At the DFT (PBE) level, tetragonal SrPtSi3 (space group I4mm, no. 107) shows a volume per atom of 19 Å3/atom.
According to r2SCAN meta-GGA, BaZnAl2Si (space group I4mm) has a formation energy from the elements of -0.3 eV per atom.
At the r2SCAN meta-GGA level, chalcopyrite lithium gallium ditelluride (space group I-42d, no. 122) shows a formation energy from the elements of -0.7 eV per atom.
At the HSE06 hybrid DFT level, orthorhombic GeSi3 (space group Fmm2, no. 42) (remark: doubtful: the step to a band edge, which was taken from another method's bands, may not hold here) shows a calculated lowest direct band-gap energy E_dir of 0.920 eV.
At the GW (G0W0 from PBEsol) level, rhombohedral InGaN2 (space group R3m, no. 160) shows a calculated lowest direct band-gap energy E_dir of 0.866 eV. In experiments on In0.5Ga0.5N (alloy, wurtzite, P63mc), the band gap is 1.75 eV (film, 295 K, optical absorption).
According to DFT (PBEsol), a (010) slab of monoclinic Pb4SSeTe2 (space group C2/m, no. 12) (11.0 Å film) has a mean distance to the closest neighbouring atom of 2.939 Å, a height difference between the highest and lowest nuclei in the film of 8.994 Å and a minimum nearest-neighbour distance of 2.786 Å.
At the PET-MAD-S 1.6 (machine-learned potential) level, D022 NbAl3 (space group I4/mmm) (+2% uniaxial strain along [110]) shows a volume per atom of 16 Å3/atom.
According to r2SCAN meta-GGA, BaScO2F (space group P4/mmm) has an optical dielectric constant of 3.87, a lowest optical phonon frequency of 47 cm-1, a highest Γ-point phonon frequency including LO–TO splitting of 655 cm-1, a refractive index for light polarised along the slowest principal axis of 2.00 and a max. principal BEC of Sc of 4.72 e.
According to DFT (PBEsol), hexagonal diamond elemental silicon (+2.4% uniaxial strain along [11-20]) has a lowest optical-branch frequency at the BZ center (negative for an imaginary mode) of 93.29 cm-1.
According to r²SCAN+rVV10, triclinic Li2PdCl6 (space group P-1, no. 2) has a ρ_calc of 2.90 g/cc and an E_coh of 3.02 eV per atom.
According to r²SCAN+U, triclinic NaFe2F6 (space group P1, no. 1) has a ρ_calc of 3.49 g/cc and a formation energy ΔEcp relative to the most competing phases of 26 meV per atom.
According to r²SCAN+rVV10, triclinic W3S16 (space group P1, no. 1) has a ρ_calc of 4.11 g/cc, a formation energy ΔEcp relative to the most competing phases of 57 meV per atom and an E_coh of 4.29 eV per atom.
According to PBEsol+DMFT at 600 K, paramagnetic, LiRuO3 (space group R-3) (double counting: following, kelvin: 600) has a paramagnetic DMFT band gap of 0.6 eV, a largest long-lived local moment along one axis in paramagnetic DMFT of 2.2 μB and a maximum DMFT instantaneous local moment √⟨m_z²⟩ of 2.58 μB.
According to r²SCAN+rVV10, tetragonal Li2BaSnS4 (space group I-42m, no. 121) has a ρ_calc of 3.51 g/cc, a formation energy ΔEcp relative to the most competing phases of -35 meV per atom and an E_coh of 4.12 eV per atom. Measurements on it find a density of 3.52 g/cm³ (tetragonal, calculated from X-ray cell).
At the r2SCAN meta-GGA level, cubic LiRhO2 shows a calculated Eg (direct) of 1.85 eV.
According to DFT (PBEsol), body-centered cubic molybdenum (+1.5% shear strain between [110] and [001]) has a λep of 0.430 and a mean free path of electrons at room temperature of 12.65 nm. Experimentally, unstrained Mo (bcc, Im-3m) has an electron–phonon coupling constant of 0.41.